Within PBEsol+DMFT, NbCrMo2C2N2 [P-3m1] (-1.5% uniaxial strain along [11-20]) is found to have an electronic specific-heat coefficient γ of 7.656 mJ/(mol K²).
Within r2SCAN+rVV10, Cu2 Sn1 Te3 [No. 44] is found to have an E above hull of 18 meV per atom, a cohesive energy (E_coh) of 3.36 eV atom⁻¹, an electronic density of states at the Fermi level N(E_F) of 0.07 per eV per atom, a bare electronic specific heat coefficient γ of 0.96 mJ/(mol K²), a ρ_calc of 6.16 g/cm³ and an E_form (SOC) of -0.145 eV atom⁻¹. Experimentally, Cu2 Sn1 Te3 (phase not stated) has a density of 6.23 g/cm³ (directly measured, not X-ray) and a formation enthalpy of -118.7 kJ/mol (298 K, EMF).
Ca2Zn2As3 [C2/m] was studied in r2SCAN, where its heat capacity at constant volume (50 K) equals 55.3 J/(mol K), its heat capacity at constant volume (100 K) equals 119.0 J/(mol K), its heat capacity at constant volume (200 K) equals 156.8 J/(mol K), its heat capacity at constant volume (298 K) equals 166.6 J/(mol K), its heat capacity at constant volume (600 K) equals 172.2 J/(mol K) and its heat capacity at constant volume (1000 K) equals 173.6 J/(mol K).
Within r2SCAN, Ge6 Mn6 Sm1 [No. 191] is found to have an E above hull of 65 meV per atom, an electronic density of states at the Fermi level N(E_F) of 0.29 per eV per atom, a bare electronic specific heat coefficient γ of 9.0 mJ/(mol K²), a ρ_calc of 7.92 g/cm³ and a net magnetisation without the 4f contribution of 0.00 μB per formula unit.
Al9 Ca3 Mg2 [No. 71] was studied in r2SCAN, where its E above hull equals 24 meV per atom, its cohesive energy (E_coh) equals 3.21 eV atom⁻¹, its electronic density of states at the Fermi level N(E_F) equals 0.37 per eV per atom, its bare electronic specific heat coefficient γ equals 12.2 mJ/(mol K²) and its ρ_calc equals 2.29 g/cm³.
Within r2SCAN, Al1 Mg1 S4 Y1 [No. 74] is found to have a heat capacity at constant volume (50 K) of 28.7 J/(mol K), a heat capacity at constant volume (100 K) of 81.9 J/(mol K), a heat capacity at constant volume (200 K) of 137.2 J/(mol K), a heat capacity at constant volume (298 K) of 155.4 J/(mol K), a heat capacity at constant volume (600 K) of 169.4 J/(mol K) and a heat capacity at constant volume (1000 K) of 172.9 J/(mol K).
Within r2SCAN, Ag2 Be1 Ge1 Se4 [No. 82] is found to have a 50 K vibrational entropy of 55.2 J/(mol K), a 100 K vibrational entropy of 126.4 J/(mol K), a 200 K vibrational entropy of 231.2 J/(mol K), a 298 K vibrational entropy of 302.4 J/(mol K), a 600 K vibrational entropy of 435.2 J/(mol K) and a 1000 K vibrational entropy of 536.0 J/(mol K).
Mn6ZnGeN2 [P4/mmm] was studied in r2SCAN, harmonic, at constant volume, where its isochoric heat capacity at 298 K from r2SCAN harmonic lattice dynamics equals 216 J/(mol K).
LiCe2MnS5 [Cmc21] was studied in r2SCAN, where its E above hull equals 2 meV per atom, its cohesive energy (E_coh) equals 4.93 eV atom⁻¹, its electronic density of states at the Fermi level N(E_F) equals 0.38 per eV per atom, its bare electronic specific heat coefficient γ equals 8.19 mJ/(mol K²) and its ρ_calc equals 4.58 g/cm³.
MnRu2Co3 [C2/m] was studied in PBEsol+DMFT, where its electronic specific-heat coefficient γ equals 32.724 mJ/(mol K²).
Within r2SCAN+rVV10, Ba2 S3 Sb1 [No. 71] is found to have an E above hull of 94 meV per atom, a cohesive energy (E_coh) of 4.42 eV atom⁻¹, an electronic density of states at the Fermi level N(E_F) of 0.18 per eV per atom, a bare electronic specific heat coefficient γ of 2.52 mJ/(mol K²), a ρ_calc of 4.67 g/cm³ and an E_form (SOC) of -1.675 eV atom⁻¹.
Tm(OH)2Cl [Pnma] was studied in r2SCAN+rVV10, where its heat capacity at constant volume (50 K) equals 17.4 J/(mol K), its heat capacity at constant volume (100 K) equals 43.2 J/(mol K), its heat capacity at constant volume (200 K) equals 78.0 J/(mol K), its heat capacity at constant volume (298 K) equals 97.8 J/(mol K), its heat capacity at constant volume (600 K) equals 121.2 J/(mol K) and its heat capacity at constant volume (1000 K) equals 130.8 J/(mol K).
Within PBEsol+DMFT, Ta2FeCoNi4 [Cmmm] is found to have an electronic specific-heat coefficient γ of 55.320 mJ/(mol K²).
Within r2SCAN, Cr2 Ir3 V1 [No. 65] is found to have an E above hull of 1 meV per atom, a cohesive energy (E_coh) of 5.87 eV atom⁻¹, an electronic density of states at the Fermi level N(E_F) of 0.62 per eV per atom, a bare electronic specific heat coefficient γ of 8.70 mJ/(mol K²), a ρ_calc of 14.9 g/cm³ and an E_form (SOC) of -0.368 eV atom⁻¹.
Within r2SCAN+U, La3 O6 V1 [No. 36] is found to have a heat capacity at constant volume (50 K) of 41 J/(mol K), a heat capacity at constant volume (100 K) of 103 J/(mol K), a heat capacity at constant volume (200 K) of 177 J/(mol K), a heat capacity at constant volume (298 K) of 209 J/(mol K), a heat capacity at constant volume (600 K) of 238 J/(mol K) and a heat capacity at constant volume (1000 K) of 245 J/(mol K).
Within r2SCAN+U, alpha-CoSO4 is found to have a 50 K vibrational entropy of 5.4 J/(mol K), a 100 K vibrational entropy of 24.0 J/(mol K), a 200 K vibrational entropy of 64.2 J/(mol K), a 298 K vibrational entropy of 99.0 J/(mol K), a 600 K vibrational entropy of 178.8 J/(mol K) and a 1000 K vibrational entropy of 247.8 J/(mol K). Experimentally, it has a standard entropy of 117.38 J/(mol K) (α, 298.15 K, includes assumed magnetic entropy below 51 K, low-temperature calorimetry).
Al2 Mn1 Ni8 [No. 12] was studied in r2SCAN, where its E above hull equals 78 meV per atom, its cohesive energy (E_coh) equals 4.62 eV atom⁻¹, its electronic density of states at the Fermi level N(E_F) equals 0.65 per eV per atom, its bare electronic specific heat coefficient γ equals 16.9 mJ/(mol K²) and its ρ_calc equals 7.81 g/cm³.
Within r2SCAN, Ga4 In1 Zn2 [No. 71] is found to have an E above hull of 92 meV per atom, a cohesive energy (E_coh) of 2.30 eV atom⁻¹, an electronic density of states at the Fermi level N(E_F) of 0.37 per eV per atom, a bare electronic specific heat coefficient γ of 6.02 mJ/(mol K²) and a ρ_calc of 6.79 g/cm³.
Within r2SCAN, Pb3AlF9·H2O [No. 2] is found to have a heat capacity at constant volume (50 K) of 94 J/(mol K), a heat capacity at constant volume (100 K) of 181 J/(mol K), a heat capacity at constant volume (200 K) of 275 J/(mol K), a heat capacity at constant volume (298 K) of 317 J/(mol K), a heat capacity at constant volume (600 K) of 360 J/(mol K) and a heat capacity at constant volume (1000 K) of 376 J/(mol K).
In2 S1 Te2 [No. 44] was studied in PBEsol, where its lowest zone-center optical phonon frequency (negative if imaginary) equals 46.07 cm-1, its directionally averaged linear coefficient of thermal expansion (CTE) at 300 K equals 10.91 ppm/°C, its average Grüneisen parameter at 300 K equals 0.517, its C_p at 300 K equals 120.20 J/(mol K) and its S(298.15 K) equals 220.00 J/(mol K).
Au3 Bi2 Ge1 [No. 44] was studied in r2SCAN, where its E above hull equals 87 meV per atom, its cohesive energy (E_coh) equals 3.04 eV atom⁻¹, its electronic density of states at the Fermi level N(E_F) equals 0.38 per eV per atom, its bare electronic specific heat coefficient γ equals 5.34 mJ/(mol K²), its ρ_calc equals 13.21 g/cm³ and its E_form (SOC) equals 0.117 eV atom⁻¹.
C2 N1 O2 Sc6 [No. 12] was studied in r2SCAN, where its E above hull equals 1 meV per atom, its cohesive energy (E_coh) equals 6.50 eV atom⁻¹, its electronic density of states at the Fermi level N(E_F) equals 0.22 per eV per atom, its bare electronic specific heat coefficient γ equals 5.7 mJ/(mol K²) and its ρ_calc equals 3.95 g/cm³.
Within r2SCAN, Au1 Hf1 Pd1 Zn1 [No. 216] is found to have an E above hull of 78 meV per atom, a cohesive energy (E_coh) of 4.40 eV atom⁻¹, an electronic density of states at the Fermi level N(E_F) of 0.49 per eV per atom, a bare electronic specific heat coefficient γ of 4.60 mJ/(mol K²), a ρ_calc of 13.57 g/cm³ and an E_form (SOC) of -0.574 eV atom⁻¹.
Pd1 Sn2 Zr6 [No. 189] was studied in r2SCAN, where its E above hull equals 16 meV per atom, its cohesive energy (E_coh) equals 5.50 eV atom⁻¹, its electronic density of states at the Fermi level N(E_F) equals 0.77 per eV per atom, its bare electronic specific heat coefficient γ equals 16.29 mJ/(mol K²), its ρ_calc equals 7.44 g/cm³ and its E_form (SOC) equals -0.524 eV atom⁻¹.
Within r2SCAN, Al1 Cu2 Mg3 [No. 227] is found to have an E above hull of 0.0 meV per atom, a cohesive energy (E_coh) of 2.94 eV atom⁻¹, an electronic density of states at the Fermi level N(E_F) of 0.24 per eV per atom, a bare electronic specific heat coefficient γ of 3.36 mJ/(mol K²) and a ρ_calc of 3.80 g/cm³.
Within PBEsol+DMFT, VSnSe3Te [Pm] (on the lattice of VPtSe3Te) is found to have an electronic specific-heat coefficient γ of 34.386 mJ/(mol K²).
Within r2SCAN, CeTi2O6 [C2/c] is found to have a 50 K vibrational entropy of 9.9 J/(mol K), a 100 K vibrational entropy of 39.6 J/(mol K), a 200 K vibrational entropy of 108.9 J/(mol K), a 298 K vibrational entropy of 170.1 J/(mol K), a 600 K vibrational entropy of 305.1 J/(mol K) and a 1000 K vibrational entropy of 414.9 J/(mol K). As measured, CeTi2O6 (C2/m) has a standard entropy of 171.6 J/(mol K) (298.15 K, adiabatic calorimetry).
Co1 Hf6 Te2 [No. 189] was studied in r2SCAN, where its E above hull equals 6 meV per atom, its cohesive energy (E_coh) equals 5.74 eV atom⁻¹, its electronic density of states at the Fermi level N(E_F) equals 0.48 per eV per atom, its bare electronic specific heat coefficient γ equals 10.26 mJ/(mol K²), its ρ_calc equals 12.59 g/cm³ and its E_form (SOC) equals -0.471 eV atom⁻¹.
Mo2 V3 [No. 166] was studied in PBEsol+DMFT, where its electronic specific-heat coefficient γ equals 11.510 mJ/(mol K²).
Co4 Nb1 Ru1 [No. 216] was studied in PBEsol+DMFT, where its electronic specific-heat coefficient γ equals 74.04 mJ/(mol K²).
F8 Pu2 Y1 [No. 12] was studied in r2SCAN+U, where its E above hull equals 117 meV per atom, its electronic density of states at the Fermi level N(E_F) equals 0.64 per eV per atom, its bare electronic specific heat coefficient γ equals 16.5 mJ/(mol K²), its ρ_calc equals 6.50 g/cm³ and its N(E_F) with SOC equals 0.72 per eV per atom.
Within r2SCAN, CoPtGe2 [Pmc21] is found to have an E above hull of 8 meV per atom, a cohesive energy (E_coh) of 4.85 eV atom⁻¹, an electronic density of states at the Fermi level N(E_F) of 0.17 per eV per atom, a bare electronic specific heat coefficient γ of 1.60 mJ/(mol K²), a ρ_calc of 11.38 g/cm³ and an E_form (SOC) of -0.290 eV atom⁻¹.